Computed values

Formula  Space group  System  Theory  Remark  Result  observed
As5Cd6K4  I4/mmm  -  r²SCAN  -  net moment 0.0 μB per atom  -
NiAs-type SnCu  P63/mmc  -1% uniaxial strain along [0001]  DFT-LDA  -  volume 18 Å³ per atom  unstrained SnCu (P63/mmc): volume 19.33 Å³/atom (diffraction)
IrNSr  P42/mmc  -  r²SCAN  -  density 8.76 g/cm³; energy above competing phases -127 meV/atom; cohesive energy 5.29 eV/atom; states at Fermi level 0.26 per eV per atom  -
(C2H3N)2(Br2)  C2/m  -  r²SCAN  -  electronic permittivity by r2SCAN 2.66  -
Mo2NbTi  Fm-3m  -  GGA-PBE  -  volume 16 Å³ per atom  -
Zr2VN3  P-3m1  -  r²SCAN  doubtful  lowest optical phonon at the zone centre (negative if imaginary) 145.0 cm⁻¹  -
B2 AlIr  -  -  PET-OMAD-S (machine-learned potential)  -  volume 13 Å³ per atom  -
wurtzite zinc monosulfide  -  biaxial ε_∥ = -2%, (0001) plane  CHGNet 0.3.0 (machine-learned potential)  -  energy relative to the unstrained cell 5.856 meV/atom; mean in-plane stress, positive in tension -2.412 GPa  -
OsSbSe  P21/c  (001) face, film thickness 8.9 Å  GGA-PBEsol  -  mean distance to the nearest neighbour 2.456 Å; distance between the film's outermost nuclei 7.049 Å; shortest distance between two atoms 2.374 Å  -
Al2AsP  R-3m  -  PET-OMAD-S (machine-learned potential)  -  bulk modulus 92 GPa  -
Al4As2PSb  Pm  biaxial ε_∥ = -3%, (001) plane  GFN1-xTB (tight binding)  -  lowest optical phonon at the zone centre (negative if imaginary) -52.13 cm⁻¹  -
MnHfO3  R-3  -  GGA-PBE  -  net moment 0.0 μB per atom  -
ScMg4Rh6P6  Im-3m  -  a learned potential, quasi-harmonic to first order, on a structure that the potential relaxed and DFT didn't  -  thermal expansion along c at 300 K by a learned potential 9.1 10⁻⁶/K  -
rock-salt BaS  Fm-3m  -1.6% biaxial strain in the (110) plane  vdW-DF-cx  -  volume 32 Å³ per atom  unstrained BaS (Fm-3m): volume 32.58 Å³/atom (diffraction)
Rb2KLuF6  Fm-3m  -  r²SCAN  -  density 4.18 g/cm³; energy above competing phases 26 meV/atom; cohesive energy 4.71 eV/atom  -
AlGaP2  P3m1  (11-20) face, film thickness 5.8 Å  GGA-PBE  -  surface energy 0.8 J/m²  -